[PET-OMat-S (machine-learned potential)] Mo2NbCN2 [P-6m2, hexagonal]: lowest optical-branch frequency at the BZ center (negative for an imaginary mode) = 160.9 cm⁻¹
[r²SCAN+rVV10] Be4NaRb3As4 [Cm, monoclinic]: volume = 25 Å³ per atom
[DFT-PBE] Lu (lutecium) [P63/mmc, hexagonal]: lowest optical-branch frequency at the BZ center (negative for an imaginary mode) = 71.49 cm⁻¹
[DFT-r2SCAN] BeHgTe2 [I-42d, tetragonal]: density = 6.85 g/cm³, E_hull (compound itself excluded from the hull) = 19 meV/atom, cohesive energy = 2.51 eV atom⁻¹
[DFT-r2SCAN] Sr2Pd2In [C2/c]: density = 6.50 g/cm³, E_hull (compound itself excluded from the hull) = -36 meV/atom, cohesive energy = 3.55 eV atom⁻¹, DOS at the Fermi level = 0.31 per eV per atom
[DFT (LDA)] TiZrHfN3 [I4mm, tetragonal]: density of states within about 0.2 eV of the Fermi energy = 0.347 states/eV per atom
[DFT-HSE06] NbPSe [Immm]: density = 6.53 g/cm³
[DFT-PBE] strontiofluorite (strontium difluoride), pressurized to 6 GPa: lowest optical-branch frequency at the BZ center (negative for an imaginary mode) = 248.0 cm⁻¹
[PW91] In2NP [P3m1, trigonal], (11-20)-oriented surface, film thickness 9.7 Å: surface IP = 5.1 eV
[DFT-PBE] BiVO4 (bismuth vanadium tetraoxide) [R3, rhombohedral]: density = 2.18 g/cm³, E_hull (compound itself excluded from the hull) = 148 meV/atom, cohesive energy = 5.23 eV atom⁻¹ [observed: BiVO4 (pucherite, Pbcn): density 6.57 g/cm³]
[r²SCAN+rVV10] CdSb7As [Cm, monoclinic], ISPIN = 1: volume = 29 Å³ per atom
[SevenNet-l3i5 (machine-learned potential)] InAlSc3YP6 [Pmm2, orthorhombic]: lowest optical-branch frequency at the BZ center (negative for an imaginary mode) = -141.1 cm⁻¹
[DFT-r2SCAN] AuKTe [Pmma, orthorhombic]: r2SCAN electronic dielectric constant = 7.03
[DFT-r2SCAN] NaHP2O6 [C2]: enthalpy of formation = -2.1 eV atom⁻¹
[vdW-DF-cx] α-MgCl2 [R-3m]: enthalpy of formation = -2.1 eV atom⁻¹ [observed: formation enthalpy -641.62 kJ/mol, or -2.2166 eV/atom (chloromagnesite, 298 K)]
[DFT-PBE] Zn3MgTe4 [Pmm2, orthorhombic] (remark: doubtful): static k value = 11
[r²SCAN+rVV10] Mg2GeTeBr4 [P-3m1, trigonal]: enthalpy of formation = -1.3 eV atom⁻¹
[r²SCAN+rVV10] CsGaSe2-mC16 [C2/c] (remark: without LO-TO splitting): highest Γ-point phonon frequency = 290 cm⁻¹
[DFT-r2SCAN] Zr2Lu2N [P-3m1, trigonal]: density = 8.65 g/cm³, E_hull (compound itself excluded from the hull) = 91 meV/atom, cohesive energy = 5.70 eV atom⁻¹, DOS at the Fermi level = 0.62 per eV per atom
[the Bethe-Salpeter equation (on r²SCAN's bands, from HSE06's gap)] BIBO (BIBO), gap: HSE06: optical gap (first bright exciton, based on the HSE06 fundamental gap) = 4.78 eV
[PBEsol+DMFT at 600 K] MnSiO3 (manganese(II) metasilicate) [R-3, rhombohedral], double counting: following, kelvin: 600: relative DMFT spectral weight of the magnetic ions at the poorer gap edge (taken as 0 for no gap or a gap set by a wide band) = 0.0 %, average long-lived magnetic moment of the Mn atoms from DMFT = 4.8 Bohr magnetons
[RPBE] ZrAs [Fm-3m], (100) surface: DFT-RPBE adsorption energy E_ads of H = 0.37 eV
[DFT-r2SCAN] GeB4O7 [Pmn21, orthorhombic]: density = 3.81 g/cm³, E_hull (compound itself excluded from the hull) = 33 meV/atom, cohesive energy = 6.36 eV atom⁻¹
[DFT-r2SCAN] TbNa3Cl6 [R-3, rhombohedral]: volume = 27 Å³ per atom
[DFT-r2SCAN] rock-salt RbH [Fm-3m]: calculated E_gap = 3.3 eV [observed: optical gap 4.91 eV (at an unstated temperature, by optical transmission)]
[HSE06@PBE] Ga4AlPAs4 [Cm], (010) surface, 6.0 Å film: calculated smallest direct gap = 1.350 eV
[DFT-PBE] CsNbCl6 [P-31c]: volume = 42 Å³ per atom
[HSEsol] SnMgLi2Se4 [I-4, tetragonal]: total magnetic moment per atom = 0.0 Bohr magnetons per atom
[r²SCAN+rVV10] Hf2GeS6 [P-3m1, trigonal]: volume = 21 Å³ per atom
[SevenNet-0 (machine-learned potential)] PdHf2 [I4/mmm, tetragonal]: lowest optical-branch frequency at the BZ center (negative for an imaginary mode) = 83.25 cm⁻¹
[DFT-PBE] GdIr2 [P63/mmc]: density = 16.38 g/cm³, E_hull (compound itself excluded from the hull) = 8 meV/atom, cohesive energy = 6.89 eV atom⁻¹, DOS at the Fermi level = 0.24 per eV per atom
[DFT-PBEsol] AlN (aluminium nitride), pressurized to 6 GPa: lowest optical-branch frequency at the BZ center (negative for an imaginary mode) = 235.2 cm⁻¹, average κL at 300 K = 369.3 W/mK, 300 K lattice thermal conductivity (LTC) transverse to the c axis = 380.8 W/mK, c-axis component of the lattice thermal conductivity tensor at 300 K = 346.2 W/mK, orientation-averaged phonon thermal conductivity at 300 K for isotopically pure material = 369.8 W/mK [observed: AlN (P63mc) at ambient pressure: thermal conductivity 285 W/(m K) (295 K), thermal conductivity 285 W/(m K) (300 K); AlN (hexagonal, P63mc) at ambient pressure: thermal conductivity 285 W/(m K)]